Computed values

[PBEsol+DMFT] Ti6CN2O3 (C2/m), (100) surface, 6.4 Å film: electronic heat capacity coefficient γ = 15.49 mJ/(mol K²)
[PBEsol+DMFT] NbSe2 (Cmcm): electronic heat capacity coefficient γ = 9.186 mJ/(mol K²); vs expt.: NbSe2 (2H, P63/mmc): Sommerfeld coefficient 18.51 mJ/(mol K²)
[PBEsol+DMFT] Ca2Rh3Zn (R-3m): electronic heat capacity coefficient γ = 9.228 mJ/(mol K²)
[PBEsol+DMFT] TiVS2Te2 (P-6m2), using the TiMoS2Te2 cell parameters: electronic heat capacity coefficient γ = 25.644 mJ/(mol K²)
[PBEsol+DMFT] RuCu4Ag4 (I4/mmm): electronic heat capacity coefficient γ = 28.233 mJ/(mol K²)
[PBEsol+DMFT] ordered W0.25Mo0.75P1.5As0.5 (Cm): electronic heat capacity coefficient γ = 1.254 mJ/(mol K²)
[PBEsol+DMFT] molybdenum disulfide (MoS2) (R-3m): electronic heat capacity coefficient γ = 3.174 mJ/(mol K²)
[PBEsol+DMFT] Sc4RuIr3 (I4/mmm): electronic heat capacity coefficient γ = 5.816 mJ/(mol K²)
[PBEsol+DMFT] Pt7Ni2 (P-31m), (11-20)-plane biaxial strain: +0.8%: electronic heat capacity coefficient γ = 62.325 mJ/(mol K²)
[PBEsol+DMFT] Rh3Ga(100) slab (I4/mmm), 3.8 Å thick film: electronic heat capacity coefficient γ = 19.176 mJ/(mol K²)
[PBEsol+DMFT] hcp titanium (Ti), (10-10)-plane biaxial strain: +1.5%: electronic heat capacity coefficient γ = 2.830 mJ/(mol K²); vs expt.: unstrained Ti (hcp, P63/mmc): Sommerfeld coefficient 3.32 mJ/(mol K²)
[PBEsol+DMFT] NbCo2(10-10) slab (P63/mmc), 4.1 Å thick film: electronic heat capacity coefficient γ = 16.425 mJ/(mol K²)
[PBEsol+DMFT] Ta10FeCo (I4/mmm): electronic heat capacity coefficient γ = 28.90 mJ/(mol K²)
[PBEsol+DMFT] ordered Hf0.5Zr0.5VS4 (C2/m), 2D sheet, 2-layer-thick film: electronic heat capacity coefficient γ = 30.552 mJ/(mol K²)
[PBEsol+DMFT] Pd3AuSb8(0001) slab (R-3), 11.3 Å thick film: electronic heat capacity coefficient γ = 14.23 mJ/(mol K²)
[PBEsol+DMFT] Co2Sb3 (R-3c): electronic heat capacity coefficient γ = 13.165 mJ/(mol K²)
[PBEsol+DMFT] HfNi2Si2 (I4/mmm): electronic heat capacity coefficient γ = 5.660 mJ/(mol K²)
[PBEsol+DMFT] ordered Hf0.5Zr0.5IrCoIn (P-4m2), -2.4% biaxial strain parallel to (001), zero out-of-plane strain: electronic heat capacity coefficient γ = 19.992 mJ/(mol K²)
[PBEsol+DMFT] Sn2TiTe2Se4 (C2/m), -3% biaxial strain in the (001) plane: electronic heat capacity coefficient γ = 9.063 mJ/(mol K²)
[PBEsol+DMFT] LaCo3Pd2 (Cmmm): electronic heat capacity coefficient γ = 140.28 mJ/(mol K²)
[PBEsol+DMFT] Ti3Ga (P63/mmc), using the Ti3Sn cell parameters: electronic heat capacity coefficient γ = 10.280 mJ/(mol K²)
[PBEsol+DMFT] Hf3TiPd2 (P4mm): electronic heat capacity coefficient γ = 10.860 mJ/(mol K²)
[PBEsol+DMFT] Ni2Te (Cmcm), (010)-plane biaxial strain: +1%: electronic heat capacity coefficient γ = 11.538 mJ/(mol K²)
[PBEsol+DMFT] rhombohedral perovskite LaNiO3: electronic heat capacity coefficient γ = 10.425 mJ/(mol K²); vs expt.: Sommerfeld coefficient 11.7 mJ/(mol K²) (on a single crystal)
[PBEsol+DMFT] PtNi2, (001) film, about 11 Å thick: electronic heat capacity coefficient γ = 34.86 mJ/(mol K²)
[PBEsol+DMFT] TiCo2Al2 (R3m), -3% strain applied along the [0001] axis: electronic heat capacity coefficient γ = 23.625 mJ/(mol K²)
[PBEsol+DMFT] NbW2S3Se3 (P3m1): electronic heat capacity coefficient γ = 7.758 mJ/(mol K²)
[PBEsol+DMFT] Ca2Ni3As (R-3m): electronic heat capacity coefficient γ = 8.250 mJ/(mol K²)
[PBEsol+DMFT] InCo3N (Pm-3m): electronic heat capacity coefficient γ = 36.730 mJ/(mol K²)
[PBEsol+DMFT] YCoAlGa (Cmc21): electronic heat capacity coefficient γ = 9.280 mJ/(mol K²)
[PBEsol+DMFT] NiIr2Se4 (C2/m): electronic heat capacity coefficient γ = 18.746 mJ/(mol K²)
[PBEsol+DMFT] 1T-Nb2CS2 (P-3m1), +1.5% shear strain between [1-100] and [0001]: electronic heat capacity coefficient γ = 3.460 mJ/(mol K²)